Calculated properties

Task: estimate the r2SCAN+U result for Co2SiP4O14 (C2/c, no. 15).
Answer: V/N 11.9 Å^3/atom
In the lab, it shows a volume of 11.89 Å³/atom (293 K, diffraction).

Task: estimate the r²SCAN result for ordered Hf0.5Zr0.5Mo2 (F-43m, no. 216).
Answer: elastic constant C11 278 GPa, elastic constant C12 162 GPa and elastic constant C44 72.3 GPa

Q: What does PET-OMAD-S (machine-learned potential) give for Nb3B4 (Immm, no. 71)?
A: The E_f is -0.84 eV per atom.

Task: estimate the r2SCAN+U+rVV10 shifted to the HSE06 gap result for MnTl2Cl3F (Immm, no. 71).
Answer: long-wavelength index of refraction 2.01, high-frequency relative permittivity 4.06, real refractive index (589 nm) 2.08, double refraction at long wavelengths 0.041, birefringence Δn at 589 nm 0.040 and Vd 21

Task: estimate the r²SCAN result for ZnIrRhV (F-43m, no. 216).
Answer: ωp 2.92 eV, r.m.s. Fermi speed 2.28 ×10⁵ m/s, resistivity–mean free path product (ρλ) 15.4 ×10⁻¹⁶ Ω m² and transport spin polarisation 84 %

Task: estimate the r²SCAN result for Mo2WVNb (P21/m, no. 11).
Answer: V–Mo nearest-neighbor distance 2.67 angstrom, shortest Mo–Mo bond length 2.69 angstrom, V–W nearest-neighbor distance 2.69 angstrom and Nb–Mo nearest-neighbor distance 2.72 angstrom

Q: What does r²SCAN give for In8AgMg5 (I-4, no. 82)?
A: The ωp is 4.75 eV, the r.m.s. Fermi speed is 7.93 ×10⁵ m/s, the resistivity–mean free path product (ρλ) is 18.8 ×10⁻¹⁶ Ω m², the lowest Drude plasma frequency is 4.53 eV, the largest principal plasma frequency is 4.86 eV and the ρλ product along the best axis is 18.0 ×10⁻¹⁶ Ω m².

Task: estimate the PBEsol+SOC result for Nb3Hf (Fm-3m, no. 225).
Answer: DOS near EF (about ±0.2 eV) 1.612 states/eV per atom and average Fermi velocity 4.593 10⁵ m/s

Task: estimate the HSE result for BaSn2Sb2 (R-3m).
Answer: calculated electronic band gap 0.00 eV

Q: What does r2SCAN+U+rVV10 give for FeAuBr3Cl (P1)?
A: The electron DOS mass mde is 16 m0, the effective density of states in the conduction band at room temperature is 1.6e+21 cm^-3, the spacing of the two lowest conduction bands in the spin channel of the CBM is 0.05 eV, the hole mass is 1.0 m0, the density of states effective mass of holes is 2.4 m0 and the effective density of states in the valence band at room temperature is 9.4e+19 cm^-3.

Q: What does N12 give for Au3RbSi (R3m, no. 160) ((11-20)-plane biaxial strain: +1.5%)?
A: The calculated electronic band gap is 0.00 eV.

Q: What does r²SCAN give for SnIn15Mg4 (P4/mmm, no. 123)?
A: The electron occupation of the 5s subshell per indium atom is 1.3, the occupied In 5s band center relative to the Fermi level is -4.84 eV, the electron occupation of the 5p subshell per indium atom is 2.0, the occupied In 5p band center relative to the Fermi level is -3.50 eV, the electron occupation of the 5s subshell per tin atom is 1.6 and the occupied Sn 5s band center relative to the Fermi level is -6.36 eV.

Task: estimate the r2SCAN+rVV10 result for C8H16O6S4Sn (C2/c).
Answer: mean Bader atomic volume of tin 11.8 Å^3, mean Bader atomic volume of hydrogen 5.9 Å^3, mean Bader atomic volume of carbon 9.2 Å^3, mean Bader atomic volume of oxygen 16.6 Å^3 and mean Bader atomic volume of sulfur 23.0 Å^3

Q: What does r²SCAN give for In2Pd4LaSr (P-6m2, no. 187)?
A: The unscreened Drude plasma energy is 4.93 eV, the lowest of the three principal unscreened plasma energies is 3.37 eV, the lowest plasmon energy is 9.98 eV, the −ε1/ε2 at 633 nm is 0.36, the fraction of incident sunlight absorbed by an opaque specimen is 38 % and the visible light transmission (VLT) through a 10 nm film is 44 %.

Q: What does r²SCAN give for W2Ru5Ir (I4/mmm)?
A: The V/N is 14.1 Å^3/atom.

Q: What does GGA-PBEsol give for Heusler GaNi2Hf?
A: The calculated electronic band gap is 0.00 eV.

Q: What does r²SCAN give for Pd4WTi5 (P4/mmm, no. 123)?
A: The calculated electronic band gap is 0.00 eV.

Task: estimate the phonons at Γ and the response to a field (r2SCAN) result for Ti2Cu7NaSe8 (P-4m2, no. 115) (temperature: 300, bands: hse06, carriers: electrons, doping: 19).
Answer: static relative permittivity supplied to AMSET 8.8 and effective energy of the polar optical phonons 26 meV

Task: estimate the r2SCAN+rVV10 result for Fd-3m ZnAl2O4(100) on I-4 ZnGa2Te4(100).
Answer: work per unit area to separate the interface into two free surfaces 0.823 J/m^2, shortest interatomic distance across the interface 1.86 angstrom and interface dipole -0.262 eV

Q: What does r²SCAN give for RbMgCO3F (P-62m, no. 189)?
A: The largest phonon frequency in the Brillouin zone is 1582 1/cm, the frequency of the highest longitudinal optical (LO) mode at the Γ point is 1582 1/cm, the centroid of the phonon DOS is 454 1/cm, the equivalent Debye temperature for the first phonon frequency moment is 871 K, the largest frequency gap in the phonon band structure is 295 1/cm and the ZPVE is 84.4 meV per atom.

Task: estimate the r2SCAN+rVV10 result for ordered K1.5Li0.5NpTe3 (C2/m, no. 12).
Answer: V/N 35.0 Å^3/atom

Q: What does r²SCAN give for melilite-type MgSr2Ge2O7?
A: The largest phonon frequency in the Brillouin zone is 869 1/cm, the frequency of the highest longitudinal optical (LO) mode at the Γ point is 869 1/cm, the centroid of the phonon DOS is 359 1/cm, the equivalent Debye temperature for the first phonon frequency moment is 688 K, the largest frequency gap in the phonon band structure is 137 1/cm and the ZPVE is 66.7 meV per atom.

Q: What does r2SCAN+D3(BJ) give for Bi2OS2 (P4/nmm) (+2.25% shear strain between [001] and [100])?
A: The min. optical phonon freq. at Γ (imag. as negative) is 24.55 1/cm.

Q: What does r2SCAN+U give for Pd2CuAgF8 (C2/m, no. 12)?
A: The spin polarization of the density of states at the Fermi level is 100 %.

Q: What does r²SCAN give for PtNi (I4/mmm, no. 139)?
A: The ωp is 5.48 eV, the r.m.s. Fermi speed is 4.27 ×10⁵ m/s, the resistivity–mean free path product (ρλ) is 8.01 ×10⁻¹⁶ Ω m², the lowest Drude plasma frequency is 4.79 eV, the largest principal plasma frequency is 5.79 eV and the ρλ product along the best axis is 7.42 ×10⁻¹⁶ Ω m².

Task: estimate the GGA-PBEsol result for the (100) GeSc2Te4 surface (I-4m2, no. 119) (8.7 Å thick).
Answer: E_vac − E_CBM 4.21 eV

Task: estimate the r²SCAN result for Zn5Cu2Ca (Immm, no. 71).
Answer: unscreened Drude plasma energy 6.86 eV, lowest of the three principal unscreened plasma energies 6.52 eV, lowest plasmon energy 11.36 eV, −ε1/ε2 at 633 nm 2.0, fraction of incident sunlight absorbed by an opaque specimen 17 % and visible light transmission (VLT) through a 10 nm film 32 %

Task: estimate the PET-MAD-S 1.6 (machine-learned potential) result for CaBaP (P4/nmm, no. 129).
Answer: elastic stiffness coefficient c44 20.03 GPa, Poisson's ratio (Hill) 0.256, speed of sound (longitudinal, polycrystalline) 4.230 km s⁻¹, vt (polycrystal) 2.422 km s⁻¹ and Debye characteristic temperature from elastic data 258.6 K

Q: What does r2SCAN+D3(BJ) give for Fr2AsOCl3F2 (Cm, no. 8) (remark: doubtful)?
A: The hole effective mass (harmonic mean over directions) is 5.763 m0.

Q: What does r2SCAN+U give for Lu4Cu4Mn3FeSc4O20 (P1)?
A: The magnetic moment is 0.00 μ_B/atom.

Task: estimate the r²SCAN result for V2KAsO8 (C2/m, no. 12).
Answer: electron DOS mass mde 13 m0, effective density of states in the conduction band at room temperature 1.2e+21 cm^-3, energy separation to the next conduction band 0.58 eV, hole mass 3.1 m0, density of states effective mass of holes 4.2 m0 and effective density of states in the valence band at room temperature 2.2e+20 cm^-3

Task: estimate the HISS+SOC result for Al5Rh2Ta (I4/mmm, no. 139) (6 GPa).
Answer: DOS near EF (about ±0.2 eV) 0.117 states/eV per atom